Computed values

When CuCo2S4 (Fd-3m) is measured, the band gap is 0 eV (a metal, no gap). Calculations on copper cobalt sulfide (space group Fd-3m) with HSE06 yield a calculated energy gap of 0.0 eV.
With r2SCAN, we obtain for PdAgZn2 (space group P4/mmm) a calculated energy gap of 0.0 eV.
In experiments on MgSnO3 (phase not stated), the optical gap is 3.38 eV (film, direct allowed, spray-deposited from 1:1 Mg:Sn solution, annealed at 500 C, Tauc plot). With GW (G0W0@r2SCAN), we obtain for magnesium metastannate (space group I4/mcm) a calculated energy gap of 4.0 eV.
With PBEsol, we obtain for Ni<sub>5</sub>PdTe<sub>6</sub>Se<sub>2</sub> (space group R3m) (+1% biaxial strain parallel to (0001)) a calculated energy gap of 0.0 eV.
With HSE06, we obtain for CuGa<sub>2</sub>O<sub>6</sub>P (space group C2/c) a calculated energy gap of 3.2 eV.
With HSE06, we obtain for BiAu<sub>3</sub>Se<sub>4</sub> (space group C2/m) (keeping the Ag<sub>3</sub>BiSe<sub>4</sub> lattice) a calculated energy gap of 0.0 eV.
Calculations on C6H12 (space group P21/c) (at 1 GPa) with rVV10 yield a calculated energy gap of 6.6 eV.
Calculations on PuLaLi<sub>2</sub>O<sub>2</sub>Se<sub>2</sub> (space group P4mm) with HSE06 yield a calculated energy gap of 2.6 eV.
With SCAN, we obtain for Ir2GeB2 (space group I4/mmm) a calculated energy gap of 0.0 eV.
In experiments on ScVO4 (I41/amd), the optical gap is 3.49 eV (77 K, lowest band of the luminescence excitation spectrum). With M11, we obtain for zircon scandium orthovanadate a calculated energy gap of 9.9 eV.
Calculations on a random alloy of LaGdO<sub>3</sub> (space group Ia-3) with HSE06 yield a calculated energy gap of 5.0 eV.
Calculations on Bi<sub>2</sub>Ba<sub>2</sub>O<sub>5</sub> (space group P2<sub>1</sub>/c) ([010] axis strained by +1.5%, remaining dimensions unchanged) with r2SCANh yield a calculated energy gap of 2.9 eV.
With r2SCAN, we obtain for IrTbGe (space group Pnma) (remark: 4f levels left out) a calculated energy gap of 0.0 eV.
With r2SCAN, we obtain for Zn<sub>2</sub>RuSc<sub>8</sub> (space group C2/m) a calculated energy gap of 0.0 eV.
Calculations on GeIn<sub>2</sub>S<sub>2</sub>Te<sub>2</sub> (space group R3m) (keeping the SnIn<sub>2</sub>S<sub>2</sub>Te<sub>2</sub> lattice) with HISS yield a calculated energy gap of 0.0 eV.
Calculations on TlIrCl6 (space group R-3m) with HSE06 yield a calculated energy gap of 1.8 eV.
With HSE06, we obtain for a (110) film of PtFeSc<sub>2</sub> (roughly 11 Å in thickness, outermost Fe sites occupied by Co) a calculated energy gap of 0.0 eV.
Calculations on Hf2Pt2SnGe (space group Pm) with HSE06 yield a calculated energy gap of 1.3 eV.
Calculations on Zn<sub>2</sub>GeSiN<sub>4</sub> (space group P2<sub>1</sub>) with HSE06 yield a calculated energy gap of 4.1 eV.
Calculations on OsPuB<sub>4</sub> (space group Pbam) with r2SCAN yield a calculated energy gap of 0.0 eV.
With DD-RSH-CAM with spin-orbit coupling, we obtain for AlMg<sub>2</sub>AgTe<sub>4</sub> (space group I-42m) a calculated energy gap of 3.0 eV.
Calculations on PbLaS<sub>2</sub>Cl (space group P2<sub>1</sub>/m) with HSE12 yield a calculated energy gap of 2.7 eV.
With HSE06, we obtain for Sr2InUS6 (space group R3) a calculated energy gap of 2.4 eV.
Calculations on TaSi<sub>2</sub>P<sub>4</sub> (space group P6<sub>3</sub>/mmc) with r2SCAN+D4 yield a calculated energy gap of 0.0 eV.